Formula  Symmetry  Case  Method  Remark  Result  experiment
Ba1 F1 I1  P-6m2, no. 187  -  DFT-LDA  -  volume 28.0 Å³/atom  Ba1 F1 I1 (P4/nmm): volume = 28.74 Å³/atom (diffraction)
Hf2Pd3Ag  P4mm  (110) surface, 7.3 Å film  hybrid DFT (HSE06)  doubtful: it includes the strain energy of another functional's geometry  surface energy 1.59 J/m2  -
Cu1 Ga1 Hg2 S4  I-4, no. 82  -  DFT (PBEsol)  -  shear modulus (Hill average) 24.26 GPa; Young's modulus (Hill average) 65.43 GPa; elastic constant C11 92.89 GPa; elastic constant C12 63.65 GPa; elastic constant C13 62.10 GPa; elastic constant C33 87.32 GPa  -
Ba2 Sr5  C2/c, no. 15  -  DFT (r2SCAN)  -  magnetisation 0.006 T  -
Ag4 Ba1 Sb2  P42/mnm, no. 136  -  DFT (r2SCAN)  -  interband ε2 (0.5 eV) 8.2; interband ε2 (0.75 eV) 14; interband ε2 (1 eV) 17; interband ε2 (1.25 eV) 12; interband ε2 (1.5 eV) 14; interband ε2 (2 eV) 21  -
amorphous Si2N2O  -  Ge on Si's site, mean over sites  hybrid DFT (HSE06)  this method missed its lab check in oxides; a learned potential made the glass; often inside a band  vertical level above valence band (charge -1 to -2) 5.25 eV; vertical level below conduction band (charge -1 to -2) -0.55 eV  -
B1 In3 P2 Sb2  Pmm2, no. 25  -  optPBE-vdW  -  lowest optical phonon at the zone centre (negative if imaginary) -211.9 cm⁻¹  -
Ag1 Al1 Cl6 Cs2  P-3m1, no. 164  -  r2SCAN+rVV10  -  field gradient Vzz (Al) 0.171 ×10²¹ V/m²; field gradient's asymmetry (Al) 0.00; quadrupole coupling size (Al) 0.606 MHz; highest NQR line (Al) 0.182 MHz; field gradient Vzz (Cl) 8.76 ×10²¹ V/m²; field gradient's asymmetry (Cl) 0.65  -
Mo5 Sb1 V6  Immm, no. 71  -  DFT (r2SCAN)  -  colour CIELAB (L*) 80; colour CIELAB (a*) 2; colour CIELAB (b*) -1; colour CIELAB (C*) 2  -
Ge2 N1 Sr2 Tc2  C2/m, no. 12  -  DFT (r2SCAN)  -  interband ε2 (3 eV) 12; interband ε2 (5 eV) 4.9  -
Ta6S  P-1  -  DFT (r2SCAN)  -  bulk modulus 206 GPa  -
Ag4 Si1(110) slab  P-421c, no. 114  7.7 Å thick  DFT-LDA  -  calculated band gap 0.00 eV  -
F-43m SiC(110) on R-3m Bi2Te2S(0001)  -  -  r2SCAN+rVV10  -  work of separation 0.545 J/m²; shortest distance across 2.13 Å; interface dipole 0.944 eV  -
Au1 Pd4  Immm, no. 71  -  DFT (r2SCAN)  -  energy of formation -0.03 eV/atom  -
As2 Ga2 Sr1  P2/m, no. 10  -  DFT (r2SCAN)  -  elastic constant (C46) 5.4 GPa  -
In1 Pt4 Si3 Y2  P-4m2, no. 115  -  DFT (r2SCAN)  -  states at Fermi level with spin-orbit coupling 0.49 per eV per atom  -
Sc4CuC2Sb  P-6m2  Ga substituting for Sb, 1 in 4  hybrid DFT (HSE06)  -  density of states within about 0.4 eV of the Fermi level 0.402 states/eV per atom  -
Ba3SrHf2Re2O12  Pn-3m  -  r2SCAN, by a search for non-collinear orders  -  net moment with spins free to turn 0.00 μB per formula unit  -
O12 P4 W1  C2/c, no. 15  -  r2SCAN+U  -  shear modulus 33.2 GPa; Young's modulus 82.7 GPa; Poisson ratio 0.25; density 3.57 g/cm³; hydrostatic bulk modulus 39.9 GPa; universal anisotropy index 5.5  -
Co1 Fr2 Mn1 S4  Fddd, no. 70  -  DFT (r2SCAN)  -  mean spins with what they induce (Co) 3.34 μB; mean spins with what they induce (Mn) 3.34 μB  -
fayalite (iron(II) orthosilicate)  -  T/K = 600  r2SCAN+U  -  frequency below which heat is carried in 100 nm grains (50%) 84 cm-1; frequency below which heat is carried in 100 nm grains (90%) 319 cm-1  -
K1 Rb1 S1 Se2 Sn1  P-1, no. 2  -  r2SCAN+rVV10 shifted to the HSE06 gap  -  refractive index at 589 nm (at 11° from a) 2.05; refractive index at 589 nm (at 31° from c) 2.20; refractive index at 589 nm (at 33° from b) 2.27  -
Cs2 F6 Li1 Mo1  Fm-3m, no. 225  -  hybrid DFT (HSE06)  -  lowest optical phonon at the zone centre (negative if imaginary) -100.3 cm⁻¹  -
ScTaS4  P2/m  electrons  HSE06+SOC  -  highest power factor over relaxation time (300 K) 25 ×10¹⁰ W/(m K² s); highest power factor over relaxation time (600 K) 50 ×10¹⁰ W/(m K² s); highest power factor over relaxation time (900 K) 64 ×10¹⁰ W/(m K² s)  -
In1 Pd7  I4/mmm, no. 139  under uniaxial strain of -3% in the [001] direction  GFN1-xTB (tight binding)  -  volume 15.8 Å³/atom  -
Cd1 Cl9 Cs3 Cu2  C2/m, no. 12  -  r2SCAN+U+rVV10  -  volume 26.1 Å³/atom  -
Cr2 Na2 Se6 Si1  C2/m, no. 12  -  DFT (r2SCAN)  -  mean electron mass 1.80 m_e  -
spinel magnesium ferrite  -  -  r2SCAN+U  -  net moment 0.00 μB/atom  saturation moment per atom = 0.157 μB (spinel, 0 K)
C1 Cr2 P1 Zr1  Cmcm, no. 63  -  DFT (r2SCAN)  -  energy of formation -0.60 eV/atom  -
Bi2 Ni1 O6 Zr1  P21/c, no. 14  T/K = 300  r2SCAN+U  -  lattice thermal conductivity 1.6 W/(m K); isotopically pure lattice thermal conductivity 1.6 W/(m K); lattice thermal conductivity in 100 nm grains 1.4 W/(m K); lattice thermal diffusivity 0.59 mm²/s; isochoric heat capacity 2.70 MJ/(m³ K); heat capacity weighted anharmonic linewidth percent of frequency 5.9  -
tristrontium dinitride  R-3c, no. 167  -  DFT (r2SCAN)  -  nearest neighbours (Sr–N) 2.58 Å  -
CsCl-type barium monoselenide  -  T/K = 300  r2SCAN+rVV10  -  cubic forces at classical thermal displacements percent of harmonic 18; four phonon percent of heat carrying phonons scattering 23; tunnelling percent of conductivity 7  -